DFT results

SrIrF6 (space group P-1) was studied in r2SCAN, where its volume equals 12.9 Å³ per atom.

Within r2SCAN, Rb2AuF4 (space group P4/mmm) is found to have a volume of 21.6 Å³ per atom.

MgZnS2 (space group P3m1) was studied in AM05, where its volume equals 21.0 Å³ per atom.

Pd3Pt5 (space group P4/mmm) was studied in r2SCAN, where its volume equals 15.1 Å³ per atom.

Mg2HgZnS4 (space group I-42m) was studied in PBEsol, where its volume equals 22.3 Å³ per atom.

Within HSE06, IrPt4 (space group I4/m) (+2% uniaxial strain parallel to [110]) is found to have a volume of 14.9 Å³ per atom.

Within HSE06, Ru5Ni (space group P-6m2) is found to have a volume of 12.8 Å³ per atom.

antiperovskite Fe4N was studied in r2SCAN, where its volume equals 10.9 Å³ per atom. As measured, Fe4N (P-43m) has a volume of 10.89 Å³/atom (diffraction).